Computed values

Ti$_{2}$MoNi (No. 225) by DFT (r2SCAN) -> minimum titanium–molybdenum bond distance d$_{min}$ 2.65 angstrom, minimum titanium–nickel bond distance d$_{min}$ 2.65 angstrom
C4H7ONICl (P-1) by r2SCAN+rVV10 -> magnitude of C$_{Q}$(N) 3.91 MHz, highest zero-field quadrupole resonance frequency of the N nuclei 2.99 MHz, electric field gradient V$_{zz}$ at I 183 ×10²¹ V/m², electric field gradient asymmetry η at the iodine nucleus 0.02, magnitude of C$_{Q}$(I) 3044 MHz, highest zero-field quadrupole resonance frequency of the I nuclei 913 MHz
Mn$_{4}$SiSb$_{2}$ (No. 140) by DFT (r2SCAN) -> ΔH$_{f}$ -0.18 eV per atom
Sc$_{2}$MoO$_{6}$ (No. 14) by DFT (r2SCAN) -> V/N 11.8 Å³ per atom
Hf$_{2}$CrIn (No. 123), uniaxial [100] strain of +0.8% by DFT (r2SCAN) -> frequency of the lowest Γ-point optical mode (negative values denote imaginary frequencies) 83.11 cm⁻¹
Sr$_{3}$Ni$_{4}$In$_{2}$ (No. 12) by DFT (r2SCAN) -> resistivity–mean free path product along the worst axis 41.0 ×10⁻¹⁶ Ω m²
Mg2ZnN2 (I4/mmm), Al on Mg's site by hybrid DFT (HSE06) (remark: further charges may be stable) -> trap level E$_{t}$ − E$_{v}$ (+/0) 1.29 eV, trap depth E$_{c}$ − E$_{t}$ (+/0) 0.04 eV
NaMn$_{6}$(P$_{3}$O$_{10}$)(P$_{2}$O$_{7}$)$_{2}$ (No. 11) by r2SCAN+U -> net spin moment 0.00 μB/atom
FrCs$_{3}$Br$_{4}$ (No. 65) by DFT (r2SCAN) -> frequency of the lowest Γ-point optical mode (negative values denote imaginary frequencies) 21.64 cm⁻¹, average high-frequency dielectric constant 2.465, static refractive index n(0) averaged over directions 1.570
Ti$_{3}$Cu$_{4}$ (No. 139), uniaxial [110] strain of -0.75% by DFT-PBEsol -> density of states N(E) averaged over approximately E$_{F}$ ± 0.2 eV 0.546 states/eV per atom, degree of spin polarisation around E$_{F}$ 3.14 %, highest spin moment of any atom 0.228 μ_B, E$_{strained}$ − E$_{unstrained}$ 0.688 meV atom⁻¹, uniaxial stress (+ tensile, − compressive) -1.701 GPa; vs experimental value: unstrained Ti3Cu4 (I4/mmm): ordered moment = 0.17 μB (single crystal, for Ti, 5 K, single-crystal neutron diffraction)
cobalt monogermanide (CoGe) (No. 62), -2% (010) biaxial strain by DFT (r2SCAN) -> frequency of the lowest Γ-point optical mode (negative values denote imaginary frequencies) 111.4 cm⁻¹
Ti3Ni4 (I4/mmm) by hybrid DFT (HSE06) -> ΔH$_{f}$ -0.32 eV per atom
CoO(100) with a CoSi(100) overlayer by r2SCAN+rVV10 -> shortest distance across the interface 1.81 angstrom, interfacial dipole shift 1.21 eV
Ba$_{2}$P$_{2}$TeO$_{9}$ (No. 2), temp. 300 K by DFT (r2SCAN) -> phonon frequency at 50% of cumulative κ$_{lat}$ (grain size 100 nm) 42 cm⁻¹, phonon frequency at 90% of cumulative κ$_{lat}$ (grain size 100 nm) 160 cm⁻¹
Zn$_{2}$VN$_{3}$ (No. 36), substitutional Mo impurity at the vanadium site by DD-RSH-CAM (remark: further charges may be stable) -> trap level E$_{t}$ − E$_{v}$ (+/0) 2.18 eV
Y$_{3}$BiTe$_{2}$ (No. 71) by r2SCAN+rVV10 -> L* (CIELAB colour) 58, color coordinate a* -3, CIE 1976 b* coordinate -6, colour coordinate C* (CIELAB) 7
LiFeSi2O6 (C2), start: r²SCAN by G₀W₀@r2SCAN -> G₀W₀(r²SCAN) bandgap 5.40 eV, smallest same-spin direct gap from G0W0 on top of r²SCAN 5.43 eV, CBM spin splitting (G0W0, r²SCAN starting point) 0.00 eV, spin splitting ΔE$_{VBM}$ (G₀W₀/r²SCAN) 0.00 eV
HfNiSb (No. 216) by DFT (r2SCAN) -> electronic density of states at the Fermi level N(E$_{F}$) 0.49 per eV per atom
WCu (No. 227) by DFT (r2SCAN) -> net spin moment 0.00 μB/atom
In$_{20}$Sn$_{3}$N$_{24}$ (No. 157) by DFT (r2SCAN) -> modulus of rigidity 53 GPa, elastic modulus (E) 140 GPa
LaOBr (P4/nmm) by hybrid DFT (HSE06) -> V/N 23.0 Å³ per atom; vs experimental value: volume = 21.31 Å³/atom (diffraction)
RhCuGa2 (Cmme) by DFT (r2SCAN) -> modulus of rigidity 80.9 GPa, elastic modulus (E) 209 GPa, Poisson's ratio ν 0.29, ρ$_{calc}$ 9.46 g/cm3, B 168 GPa, universal anisotropic index 0.32
half-Heusler ScNiSb (F-43m), O on Sb's site, in the growth that favours it most by r2SCAN with HSE06 band edges -> formation energy (E$_{F}$ = E$_{g}$/2) 5.16 eV
La$_{3}$BiO$_{7}$ (No. 63) by DFT (r2SCAN) -> most intense Raman peak 606 cm⁻¹, percentage share of the strongest Raman line in the spectrum's area 52, Raman efficiency of the strongest peak 1500 ×10⁻⁹ per cm per sr, combined scattering efficiency of all Raman-active modes 2900 ×10⁻⁹ per cm per sr, mean optical dielectric constant 4.59